{"formula": "palladium ditelluride", "case": "ultrathin sheet", "xc": "PBEsol", "computed energy band gap [eV]": 1.30}
{"formula": "rock-salt scandium monoselenide", "sg": "Fm-3m", "xc": "PBE", "computed energy band gap [eV]": 0.00}
{"formula": "tetragonal lithium metaborate", "measured": "LiBO2 (P21/c): optical gap = 7.56 eV (vacuum-UV transmission cutoff)", "xc": "PBE0", "computed energy band gap [eV]": 9.96}
{"formula": "tetragonal V2ThPbO8", "sg": "I-4", "xc": "HSE06", "computed energy band gap [eV]": 3.53}
{"formula": "rhombohedral FeTlO2", "sg": "R32", "xc": "r²SCAN+U", "computed energy band gap [eV]": 2.71}
{"formula": "PtTiS4", "sg": "P-3m1", "xc": "HSE06", "computed energy band gap [eV]": 0.91}
{"formula": "KAuO2", "sg": "Cmcm", "xc": "HSE06@PBE", "computed energy band gap [eV]": 3.37}
{"formula": "ZnO", "sg": "F-43m", "measured": "band gap = 3.27 eV (zinc blende)", "xc": "PBE", "computed energy band gap [eV]": 0.69}